GdTa₀.₈₇₅Nb₀.₁₂₅O₄ (space group C2/c), random-alloy phase
functional: DFT (r2SCAN)
atomic volume: 12.6 Å³/atom

MgCd4S2Se3 (space group Imm2), +1.5% biaxial strain in the (001) plane
functional: DFT-PBEsol
atomic volume: 26.4 Å³/atom

HfTi₃N₄ (space group Pm3̄m)
functional: DFT (r2SCAN)
atomic volume: 10.1 Å³/atom

Fe₂Ir₃ (space group R3̄m)
functional: DFT (r2SCAN)
atomic volume: 13.5 Å³/atom

Cd₂HgZnSe₄ (space group P3m1)
functional: rMS-RPBEl
atomic volume: 28.2 Å³/atom

CdAt₂ (space group I4̄2d)
functional: DFT (r2SCAN)
atomic volume: 46.5 Å³/atom

Ti4RuGe (space group P21/m)
functional: DFT (r2SCAN)
atomic volume: 15.5 Å³/atom

CaCuO2 (space group P4/mmm), +1% uniaxial strain along [100]
functional: rev-vdW-DF2
atomic volume: 12.0 Å³/atom

Fr2CdTe2 (space group Ibam)
functional: PET-MAD-S 1.6 (machine-learned potential)
atomic volume: 48.0 Å³/atom

CuSiO₃ (space group Pmma), under uniaxial strain of +1.5% in the [010] direction
functional: rVV10
remark: not the ground state
atomic volume: 11.9 Å³/atom
experimental value: unstrained CuSiO3 (R-3): volume 15.50 Å³/atom (diffraction)

BaSr₃Pd₄Ag₂ (space group C2)
functional: GAM
atomic volume: 28.0 Å³/atom

Nb₅Mn (space group Cmmm)
functional: DFT (r2SCAN)
atomic volume: 16.7 Å³/atom

In₂CrSnCl₆ (space group P1̄)
functional: r2SCAN+U+rVV10
atomic volume: 27.5 Å³/atom

beta-Lu₂Si₂O₇
functional: hybrid DFT (HSE06)
atomic volume: 12.6 Å³/atom
experimental value: volume 12.51 Å³/atom (293 K, diffraction)

TaIr2 (space group I41/amd)
functional: DFT (r2SCAN)
atomic volume: 15.2 Å³/atom

Sr₂Bi₂O₂Se₃ (space group C2/m)
functional: MACE-MPA-0 (machine-learned potential)
atomic volume: 25.5 Å³/atom
experimental value: Sr2Bi2O2Se3 (P21/c): volume 24.33 Å³/atom (295 K, diffraction)

tetragonal Ba₂YCu₃O₆
functional: DFT (r2SCAN)
atomic volume: 14.7 Å³/atom
experimental value: volume 14.75 Å³/atom (diffraction)

Cs₂CuCrS₄ (space group C2/c)
functional: r2SCAN+rVV10
atomic volume: 27.6 Å³/atom

CsRbZn₂Bi₂ (space group P3̄m1)
functional: DFT-PBEsol
atomic volume: 36.7 Å³/atom

Ba₂LaTaO₆ (space group Fm3̄m)
functional: DFT (r2SCAN)
atomic volume: 16.4 Å³/atom

NaFeCr₄S₈ (space group Cm)
functional: DFT (r2SCAN)
atomic volume: 18.9 Å³/atom

NaIn₂NpBr₆ (space group R3)
functional: r2SCAN+U
atomic volume: 36.4 Å³/atom

InAl₃P₄ (space group Pm)
functional: PET-OMAD-S (machine-learned potential)
atomic volume: 21.6 Å³/atom

Sr12GdBi11Cu12S36 (space group Pm)
functional: DFT (r2SCAN)
atomic volume: 22.7 Å³/atom